formula	symmetry	system	experiment	theory	remark	result
Zn2ScLa	P4/mmm	-	-	r²SCAN	-	mean atomic volume 22 Å³/atom
Ir4YYb	F-43m	-	-	r²SCAN	-	theoretical density 16.11 g/cm3; decomposition energy ΔEd (compound minus competing phases) -9 meV atom⁻¹; cohesive energy (E_coh) 6.58 eV atom⁻¹; total DOS at the Fermi energy 1.41 per eV per atom
Fe3Se4	Pmm2	-	Fe3Se4 (C2/m): band gap = 0 eV (metallic, no gap)	r²SCAN	-	calculated Eg 0.3 eV
GeH2·NH3·H2O	P2_1	-	-	HSE06	-	calculated Eg (direct) 3.80 eV
TaO4Cl	P2_1	-	-	r2SCAN+rVV10	-	calculated Eg (direct) 3.15 eV
chalcopyrite AlLiTe2	-	-	-	HSE06	-	net magnetic moment μ 0.0 μ_B/atom
Sr2H2IBr	P4mm	-	-	G0W0 with spin-orbit coupling	-	calculated Eg 5.6 eV
Ti5ZrN6 (100) surface	C2/m	12.8 Å thick film	-	vdW-DF-C09	-	vacuum work function 3.0 eV
AlAgSr	P2_13	-	-	r2SCAN with the coupling to phonons	-	γ (r2SCAN) 2.69 mJ/(mol K²)
Nb3CAs2	P6_3/mmc	-	-	PBE	-	theoretical density 7.87 g/cm3; decomposition energy ΔEd (compound minus competing phases) -12 meV atom⁻¹; cohesive energy (E_coh) 6.48 eV atom⁻¹; total DOS at the Fermi energy 0.27 per eV per atom
CsI	Fm-3m	-	CsI (CsCl structure, Pm-3m): bulk modulus = 12.9 GPa (298 K, from single-crystal elastic constants)	revTPSS	-	incompressibility 8 GPa
Ta2SrO6	Pbcn	-	-	r2SCAN+rVV10	-	theoretical density 7.60 g/cm3; decomposition energy ΔEd (compound minus competing phases) 44 meV atom⁻¹; cohesive energy (E_coh) 7.27 eV atom⁻¹
LiV2O5	P1	-	LiV2O5 (Cmcm): volume = 12.53 Å³/atom (diffraction)	r2SCAN+U	-	mean atomic volume 12 Å³/atom
ordered Zr0.5Hf0.5N	P-6m2	-	-	r²SCAN	doubtful	mean carrier speed at the Fermi energy 4.706 10⁵ m/s
NaI	Fm-3m	at 0.5 GPa	NaI (Fm-3m) at ambient pressure: C12 = 8.8 GPa (295 K), C44 = 7.33 GPa (single crystal, 300 K); NaI (NaCl structure, Fm-3m) at ambient pressure: Young's modulus = 21.85 GPa (polycrystal, 298 K, Voigt-Reuss-Hill average of single-crystal constants, from single-crystal elastic constants), Poisson's ratio = 0.272 (polycrystal, 298 K, Voigt-Reuss-Hill average of single-crystal constants, from single-crystal elastic constants); NaI (cubic, Fm-3m) at ambient pressure: C11 = 30.07 GPa (single crystal, 300 K); NaI (rock salt, Fm-3m) at ambient pressure: shear modulus = 8.56 GPa (single crystal, 298 K, Hill average of single-crystal constants, ultrasonic pulse)	PET-OMAD-S (machine-learned potential)	-	polycrystalline shear modulus in the Voigt-Reuss-Hill approximation 9.58 GPa; Young's modulus (Voigt–Reuss–Hill average) 24.53 GPa; elastic stiffness constant C11 40.25 GPa; elastic stiffness constant C12 7.82 GPa; elastic stiffness constant C44 6.63 GPa; polycrystalline Poisson's ratio ν (Hill average) 0.281
InAg4Li3	Im-3m	-	-	r²SCAN	-	net magnetic moment μ 0.0 μ_B/atom
Cu2CaSi (0001) surface	P6_3/mmc	-	-	r²SCAN	-	γ_surf 1.0 J m⁻²
TmBO3	Ama2	-	-	HSE06	4f levels left out	calculated Eg (direct) 7.19 eV
3C-SiC	F-43m	uniaxial strain ε = +1.5% along [111]	unstrained SiC (3C, F-43m): smallest direct gap = 6.0 eV (298 K)	LDA	-	calculated Eg (direct) 4.409 eV
WHfO5	Pmc2_1	-	-	PET-OMat-S (machine-learned potential)	-	lowest q = 0 optical phonon frequency ν_opt (minus sign if imaginary) 57.05 cm⁻¹
SnZrSe4	I-4	-	-	LDA	-	lowest q = 0 optical phonon frequency ν_opt (minus sign if imaginary) 36.16 cm⁻¹
thortveitite-type In2Ge2O7	C2/m	uniaxial strain ε = -0.8% along [100]	-	PET-OMat-S (machine-learned potential)	-	E_strain 0.332 meV atom⁻¹; uniaxial tensile stress (negative in compression) -0.979 GPa
Zr3Y4O12	P1	-	-	r²SCAN	-	theoretical density 5.42 g/cm3; decomposition energy ΔEd (compound minus competing phases) 27 meV atom⁻¹; cohesive energy (E_coh) 7.38 eV atom⁻¹
RbFeF4	Pbcm	-	-	r2SCAN+U	-	theoretical density 3.93 g/cm3; decomposition energy ΔEd (compound minus competing phases) -12 meV atom⁻¹